Calculated properties

Compound & Space group & Case & Functional & Remark & Result & measured \\
\hline
Ag1 La2 Pt2 & P4/mbm & - & r2SCAN meta-GGA & - & bare Drude plasma energy 3.43 eV; lowest bare plasma energy over all polarisations 3.38 eV; first (lowest) plasmon energy 11.12 eV; −Re(ε)/Im(ε) at a wavelength of 633 nm 0.12; solar absorptance α$_{s}$ (opaque) 45 %; T$_{lum}$ (film thickness 10 nm) 38 % & - \\
Ge6 Hf1 Nb4 Sb5 Ta1 Te1 & P4mm & - & r2SCAN meta-GGA & - & average volume per atom 19.5 Å^3/atom & - \\
amorphous Zn72In23W5 oxide & - & - & r²SCAN with HSE06's shift & a learned potential made the glass & RI at 633 nm 2.093 & - \\
Sc3Ru2Au & P-3m1 & (0001) surface & r2SCAN meta-GGA & - & surface energy per unit area 1.73 J m⁻² & - \\
Ni1 O8 P2 Te1 & P$\bar{1}$ & - & r²SCAN+U & - & C44 20.3 GPa; C55 36.3 GPa; C66 16.7 GPa; C14 -3.8 GPa; C15 7.6 GPa; C16 8.3 GPa & - \\
C6 Ta2 Ti1 W3 & P4mm & nitrogen substituting for carbon (next to 4 Ta and 2 W), 1 in 24 & BEEF-vdW & doubtful: it includes the strain energy of another functional's geometry & substitution energy E$_{sub}$ -0.56 eV & - \\
Mo5B2P & I4/mcm & - & r2SCAN meta-GGA & - & ħΩ_p 5.0 eV; Fermi velocity v$_{F}$ (rms) 0.45 ×10⁶ m/s; total DOS at the Fermi level (both spins) 0.60 per eV per atom; dimensionless electron–phonon coupling (EPC) strength λ 1.06; λ$_{tr}$ 1.09; phonon energy at which the cumulative transport electron-phonon coupling reaches half its total 19 meV & - \\
Cu(H2PO2)2 & P21/c & - & r²SCAN+rVV10 & - & Curie-Weiss temperature θ$_{CW}$ 9.1 K & - \\
Mo2GaC & R3m & - & r2SCAN meta-GGA & - & ρ$_{ph}$(300 K) in the ab plane 14.48 uOhm cm; c-axis resistivity due to electron-phonon scattering at 300 K 42.77 uOhm cm; λ$_{ep}$ 0.430; electron mean free path at 300 K 6.363 nm & - \\
Ga2 Mg3 Rh1 Y3 & P$\bar{6}$2m & - & r2SCAN meta-GGA & - & nearest-neighbour bond length d(Mg–Rh) 2.76 angstrom; nearest-neighbour bond length d(Mg–Ga) 2.84 angstrom; nearest-neighbour bond length d(Y–Rh) 2.98 angstrom & - \\
Ba3 S4 Sn1 Te1 & Cmcm & aluminum substituting for tin & r²SCAN+rVV10 with HSE06 band edges & further charges may be stable & (0/−) acceptor level above the valence band 0.52 eV; (0/−) acceptor level below the conduction band 2.24 eV & - \\
Cu6 Mg1 Zr2 & P6/mmm & - & r2SCAN meta-GGA & - & resistivity–mean free path product along the worst axis 15.0 ×10⁻¹⁶ Ω m² & - \\
4H-SiC & P63mc & O on C's site next to O on C's site & HSE06 hybrid DFT & O_C–O_C(+4) may not be converged & complex binding energy (O$_{C}^{2+}$ + O$_{C}^{2+}$ ⇌ (O$_{C}$-O$_{C}$)$^{4+}$, isolated defects minus complex) -1.59 eV & - \\
Ba3GaSb & C2/m & - & r²SCAN+rVV10 & - & average volume per atom 40.8 Å^3/atom & - \\
Co1 Ni1 P2 Zr4 & Pm & - & r2SCAN meta-GGA & - & C46 7.3 GPa & - \\
SrV3O7 & Pnma & - & r²SCAN+U & - & ⟨V$_{Bader}$⟩(Sr) 17.1 Å^3; ⟨V$_{Bader}$⟩(V) 8.1 Å^3; ⟨V$_{Bader}$⟩(O) 15.7 Å^3 & - \\
Ni3B7O13Br & F-43c & - & r2SCAN meta-GGA & - & average volume per atom 9.0 Å^3/atom & Ni3B7O13Br (Pca21): volume 9.10 Å³/atom (diffraction) \\
Ni1 Sr1 Zn2 & R3m & on the lattice of SrNiCu2 & HSE06 hybrid DFT & - & lowest zone-center optical phonon frequency (negative if imaginary) 79.54 cm^-1 & - \\
C$_{30}$H$_{24}$F$_{8}$N$_{4}$O$_{8}$ & P$\bar{1}$ & - & r²SCAN+rVV10 & - & ΔH$_{f}$ -0.48 eV per atom & - \\
Ag6 Ba1 Ca2 & P6/mmm & - & r2SCAN meta-GGA & - & intensity reflection coefficient at 450 nm 64 %; intensity reflection coefficient at 550 nm 61 %; intensity reflection coefficient at 633 nm 65 %; intensity reflection coefficient at 650 nm 65 % & - \\
TlCuOsO5 & C2/c & - & r²SCAN+U & - & main component V$_{zz}$ of the EFG tensor at Tl 12.7 ×10²¹ V/m²; (V$_{xx}$ − V$_{yy}$)/V$_{zz}$ at the Tl site 0.81; main component V$_{zz}$ of the EFG tensor at Cu -7.65 ×10²¹ V/m²; (V$_{xx}$ − V$_{yy}$)/V$_{zz}$ at the Cu site 0.10; Cu NQCC (absolute value) 40.7 MHz; highest-frequency Cu NQR line 20.4 MHz & - \\
Ga5 O8 Zn1 & I$\bar{4}$m2 & neutral gallium vacancy (4-fold site), 28-atom cell, from the pure elements & SevenNet-0 (machine-learned potential) & - & ΔE$_{f}$ 1.72 eV & - \\
(010) C1 K1 N1 S1 surface & Pbcm & 6.6 Å film & r2SCAN meta-GGA & - & surface electron affinity (EA) 1.52 eV & - \\
Be1 Te3 Zn2 & Cmc2$_{1}$ & - & r2SCAN meta-GGA & - & electronic contribution to the dielectric constant from r2SCAN 7.43 & - \\